[r2SCAN] CaAu₂GaAl (#129): volume = 20 Å³/atom
[SevenNet-0+D3(BJ) (machine-learned potential)] Ga₄PSb₃ (#115): volume = 26 Å³/atom
[PBE] EuBi₂O₄I (#123): volume = 19 Å³/atom; vs experiment: volume 18.52 Å³/atom (diffraction)
[PET-MAD-S 1.6 (machine-learned potential)] ScInN2 (P-4m2), +2.4% uniaxial strain along [001]: volume = 15 Å³/atom
[r²SCAN+rVV10] MgZnS₂ (#122): volume = 21 Å³/atom
[revPBE+D3(BJ)+SOC] B₂PSb (#160): volume = 14 Å³/atom
[r2SCAN] InAl₃As₂P₂ (#38), superlattice, 1/1 stacking: volume = 23 Å³/atom
[MACE-MPA-0 (machine-learned potential)] cubic BAs (F-43m), at 10 GPa: volume = 13 Å³/atom; vs experiment: BAs (F-43m) at ambient pressure: volume 13.63 Å³/atom (diffraction)
[r2SCAN] V₄BeSiSb₂ (#140): volume = 16 Å³/atom
[r2SCAN] Y₂NiAuAl₆ (#99): volume = 19 Å³/atom
[PBE] Pb₂GaTaO₆ (#146): volume = 13 Å³/atom
[PBE] InGaTe2 (P4/mmm): volume = 29 Å³/atom
[r2SCAN] PdTlBi2 (P4/nmm): volume = 30 Å³/atom
[RPBE] cadmium diarsenide (#98), -0.8% isotropic strain within the (001) plane: volume = 27 Å³/atom
[r2SCAN] MnAg₁₁O₂ (#10): volume = 16 Å³/atom
[PBEsol] Ti3Sb (Pm-3n): volume = 17 Å³/atom; vs experiment: volume 17.76 Å³/atom (diffraction)